| formula | symmetry | case | theory | result | lab value |
|---|---|---|---|---|---|
| magnesium oxide (MgO) | Fm-3m | B-Na pair (B$_{\mathrm{Mg}}$–Na$_{\mathrm{Mg}}$) | DFT-r2SCAN | association energy (> 0 is attractive) for (B$_{\mathrm{Mg}}$-Na$_{\mathrm{Mg}}$)[0] from B$_{\mathrm{Mg}}$[1+] + Na$_{\mathrm{Mg}}$[1−] 0.85 eV; association energy (> 0 is attractive) for (B$_{\mathrm{Mg}}$-Na$_{\mathrm{Mg}}$)[1−] from B$_{\mathrm{Mg}}$[0] + Na$_{\mathrm{Mg}}$[1−] 0.19 eV; association energy (> 0 is attractive) for (B$_{\mathrm{Mg}}$-Na$_{\mathrm{Mg}}$)[2−] from B$_{\mathrm{Mg}}$[1−] + Na$_{\mathrm{Mg}}$[1−] -0.03 eV | - |
| YRhGe2 | R-3m | - | DFT-r2SCAN | product of resistivity and electron mean free path along the least favourable axis 18.2 ×10⁻¹⁶ Ω m² | - |
| SrTa$_{2}$N$_{4}$ | P2$_{1}$/c | - | Meep, on r2SCAN with the gap of HSE06 | wire-grid extinction ratio (ER) at λ = 193 nm 46.5 dB; transmission of the wire grid at 193 nm 27 % | - |
| chalcopyrite BeGeP$_{2}$ | - | at 300 K | DFT-r2SCAN | median free path ℓ of the phonons that carry heat 520 nm; v$_{median}$ of heat-carrying phonons 3.8 km s⁻¹; median relaxation time of heat-carrying phonons 130 ps | - |
| 3R-LaCuO$_{2}$ | - | - | DFT-r2SCAN | volumetric mass density 5.33 g cm⁻³; signed distance to the hull of all other phases (positive above) 19 meV per atom | - |
| Li$_{2}$PtAs | F-43m | - | DFT-r2SCAN | V/N 13.7 Å3/atom | - |
| EuAuSn | Imm2 | - | DFT-r2SCAN | mean Eu Bader volume 20.5 Å^3; mean Au Bader volume 28.7 Å^3; mean Sn Bader volume 26.6 Å^3 | - |
| Sb$_{2}$AsTe | R-3m | - | r2SCAN+rVV10 | electric field gradient V$_{zz}$ at Sb 1.28 ×10²¹ V/m²; η of the EFG at Sb 0.00; magnitude of e²qQ/h at the Sb site 16.7 MHz; highest zero-field quadrupole resonance frequency of the Sb nuclei 5.02 MHz; electric field gradient V$_{zz}$ at As -2.55 ×10²¹ V/m²; η of the EFG at As 0.00 | - |
| La$_{3}$Cu$_{2}$Ga$_{9}$ | Immm | - | DFT-r2SCAN | bare intraband plasma frequency ħω_p 3.69 eV; minimum principal-axis bare plasma energy ħω_p,min 3.38 eV; lowest-energy plasmon 13.64 eV; LSPR quality factor −ε′/ε″ (λ = 633 nm) 0.07; solar absorptance of an opaque sample 38 %; luminous transmittance T$_{lum}$ for a 10 nm thin film 17 % | - |
| luzonite-type InGa3P4 | P-43m | interstitial P, in the growth that favours it most | r2SCAN with HSE06 band edges | E$_{f}$(q = +3, E$_{F}$ = E$_{VBM}$) 2.46 eV; E$_{f}$(q = +2, E$_{F}$ = E$_{VBM}$) 2.88 eV; E$_{f}$(q = +1, E$_{F}$ = E$_{VBM}$) 2.73 eV; E$_{f}$(q = 0, E$_{F}$ = E$_{VBM}$) 3.35 eV; E$_{f}$(q = -1, E$_{F}$ = E$_{VBM}$) 4.71 eV | - |
| Rb2MgSnTe4 | I-42m | - | DFT-r2SCAN | formation energy -0.93 eV atom⁻¹ | - |
| PrRu4P12 | Im-3 | - | r2SCAN0 | a 8.016 Å | a = 8.042 Å (filled skutterudite, 300 K, synchrotron diffraction) |